DFT results

According to r2SCAN+DMFT at 600 K with a fixed double counting, FeB₃ [P2₁/m, No. 11] has a magnetic ions' share of the states at the poorer edge of the gap by DMFT, taken as 0 if there is no gap or a wide band sets it of 0.00 % and an electronic heat capacity coefficient by DMFT of 9.2 mJ/(mol K²).
At the PBEsol+DMFT at 600 K with a fixed double counting level, TiTe₄ [P4/mcc, No. 124] shows a magnetic ions' share of the states at the poorer edge of the gap by DMFT, taken as 0 if there is no gap or a wide band sets it of 0.00 % and an electronic heat capacity coefficient by DMFT of 4.35 mJ/(mol K²).
According to r2SCAN+DMFT at 600 K with a fixed double counting, Ti₃CSb [Imma, No. 74] (double counting: fixed, bands: r2scan, kelvin: 600) has a magnetic ions' share of the states at the poorer edge of the gap by DMFT, taken as 0 if there is no gap or a wide band sets it of 0.00 % and an electronic heat capacity coefficient by DMFT of 8.65 mJ/(mol K²).
At the r2SCAN+DMFT at 600 K with a fixed double counting level, Sc2ZrCo [Pnma] shows a magnetic ions' share of the states at the poorer edge of the gap by DMFT, taken as 0 if there is no gap or a wide band sets it of 0.00 % and an electronic heat capacity coefficient by DMFT of 9.56 mJ/(mol K²).
At the r2SCAN+DMFT at 600 K with a fixed double counting level, Hf₃TiC₄ [Pm-3m, No. 221] shows a magnetic ions' share of the states at the poorer edge of the gap by DMFT, taken as 0 if there is no gap or a wide band sets it of 0.00 % and an electronic heat capacity coefficient by DMFT of 2.216 mJ/(mol K²).
At the PBEsol+DMFT at 600 K with a fixed double counting level, heazlewoodite (Ni₃S₂) shows a magnetic ions' share of the states at the poorer edge of the gap by DMFT, taken as 0 if there is no gap or a wide band sets it of 0.00 % and an electronic heat capacity coefficient by DMFT of 7.5 mJ/(mol K²). In the lab, it shows a Sommerfeld coefficient of 8.1 mJ/(mol K²) (at low temperatures, by heat-pulse calorimetry).
According to r2SCAN+DMFT at 600 K with a fixed double counting, Ni2In-type Co₂Ge (double counting: fixed, bands: r2scan, kelvin: 600) has a magnetic ions' share of the states at the poorer edge of the gap by DMFT, taken as 0 if there is no gap or a wide band sets it of 0.00 % and an electronic heat capacity coefficient by DMFT of 13.5 mJ/(mol K²).
At the r2SCAN+DMFT at 600 K with a fixed double counting level, Cr₃MnSi₄ [R3, No. 146] (double counting: fixed, bands: r2scan, kelvin: 600) shows a magnetic ions' share of the states at the poorer edge of the gap by DMFT, taken as 0 if there is no gap or a wide band sets it of 0.00 % and an electronic heat capacity coefficient by DMFT of 41.6 mJ/(mol K²).
According to r2SCAN+DMFT at 600 K with a fixed double counting, Ti₅GaSb₃ [P6₃/mcm, No. 193] has a magnetic ions' share of the states at the poorer edge of the gap by DMFT, taken as 0 if there is no gap or a wide band sets it of 0.00 % and an electronic heat capacity coefficient by DMFT of 9.63 mJ/(mol K²).
According to r2SCAN+DMFT at 600 K with a fixed double counting, TiAl₂ [Cmmm, No. 65] has a magnetic ions' share of the states at the poorer edge of the gap by DMFT, taken as 0 if there is no gap or a wide band sets it of 0.00 % and an electronic heat capacity coefficient by DMFT of 2.79 mJ/(mol K²).
At the PBEsol+DMFT at 600 K with a fixed double counting level, Ti₃GeC [Cmcm, No. 63] shows a magnetic ions' share of the states at the poorer edge of the gap by DMFT, taken as 0 if there is no gap or a wide band sets it of 0.00 % and an electronic heat capacity coefficient by DMFT of 9.05 mJ/(mol K²).
At the PBEsol+DMFT at 600 K with a fixed double counting level, ZrTiVMn₃ [P6₃mc, No. 186] (double counting: fixed, bands: pbesol, kelvin: 600) shows a magnetic ions' share of the states at the poorer edge of the gap by DMFT, taken as 0 if there is no gap or a wide band sets it of 0.00 % and an electronic heat capacity coefficient by DMFT of 25.2 mJ/(mol K²).
At the r2SCAN+DMFT at 600 K with a fixed double counting level, Ti10Si3As3 [P-62m] shows a magnetic ions' share of the states at the poorer edge of the gap by DMFT, taken as 0 if there is no gap or a wide band sets it of 0.00 % and an electronic heat capacity coefficient by DMFT of 27.4 mJ/(mol K²).
According to PBEsol+DMFT at 600 K with a fixed double counting, HfV2 [I41/amd] has a magnetic ions' share of the states at the poorer edge of the gap by DMFT, taken as 0 if there is no gap or a wide band sets it of 0.00 % and an electronic heat capacity coefficient by DMFT of 21.6 mJ/(mol K²). Experimentally, HfV2 (Laves phase, Fd-3m) has a Sommerfeld coefficient of 65.1 mJ/(mol K²).
At the PBEsol+DMFT at 600 K with a fixed double counting level, Ti₂AlN [P6₃/mmc, No. 194] shows a magnetic ions' share of the states at the poorer edge of the gap by DMFT, taken as 0 if there is no gap or a wide band sets it of 0.00 % and an electronic heat capacity coefficient by DMFT of 5.16 mJ/(mol K²). In experiments on Ti2AlN (P63/mmc), the Sommerfeld coefficient is 5.92 mJ/(mol K²) (MAX phase, low-temperature heat capacity).
According to r2SCAN+DMFT at 600 K with a fixed double counting, Ti₆SiC₄ [P6₃/mmc, No. 194] (double counting: fixed, bands: r2scan, kelvin: 600) has a magnetic ions' share of the states at the poorer edge of the gap by DMFT, taken as 0 if there is no gap or a wide band sets it of 0.00 % and an electronic heat capacity coefficient by DMFT of 11.4 mJ/(mol K²).